Crystal; Space group; System; Method; Result; experiment
B20 RhGe; P213; electrons; HSE06 + SOC; "maximum S²σ/τ at 300 K 2.6 ×10¹⁰ W/(m K² s); maximum S²σ/τ at 600 K 6.5 ×10¹⁰ W/(m K² s); maximum S²σ/τ at 900 K 8.9 ×10¹⁰ W/(m K² s)"; -
AlAuCd₂Se₄; I-42m; -; N12; me* 0.05 mₑ; -
K2LiVF6; Fm-3m; -; r2SCAN+U; magnetic moment at the V site 1.54 μB; -
CrCsO₈Se₂; P-3; -; r2SCAN; mean combined spin moment of each Cr atom and the polarization it induces 3 μB; -
P42/nmc Nb4O5(201) on P63/mmc WSe2(0001); -; -; r2SCAN+rVV10; d_min (film–substrate) 2.69 angstrom; -
Ir4PdB4; P-1; -; r2SCAN; "mean atoms-in-molecules (AIM) basin volume for Ir 17.4 Å^3; mean atoms-in-molecules (AIM) basin volume for Pd 18.9 Å^3; mean atoms-in-molecules (AIM) basin volume for B 6.6 Å^3"; -
AgBiP₂Se₆; R-3; -; r2SCAN+rVV10; theoretical energy band gap 1.64 eV; band gap = 1.4 eV (powder, 295 K, diffuse reflectance)
GaV4Te4Se4; F-43m; -; r2SCAN + SOC; "Te orbital moment for magnetization along the a axis 0.004 μB; Se orbital moment for magnetization along the a axis 0.005 μB"; -
Sc6CuZn5; Cmmm; -; r2SCAN; "real part of the dielectric constant at a wavelength of 633 nm 1.6; absorptive part ε2 of the complex permittivity for 633 nm light 15"; -
NaCa₂C₃H; P4/mbm; -; r2SCAN; "mean atoms-in-molecules (AIM) basin volume for Na 7.8 Å^3; mean atoms-in-molecules (AIM) basin volume for Ca 13.2 Å^3; mean atoms-in-molecules (AIM) basin volume for C 15.9 Å^3; mean atoms-in-molecules (AIM) basin volume for H 10.7 Å^3"; -
B₆MgV₂; P6/mmm; -; PBEsol+DMFT; "largest screened d-shell local moment in the paramagnetic phase 0.135 μB; max. d-shell μ_inst 1.789 μB; quasiparticle mass enhancement factor m*/mb 1.201"; -
As₂TiW; Pmc2₁; -; MS-B86bl; density of states N(E) averaged over approximately EF ± 0.2 eV 0.374 states/eV per atom; -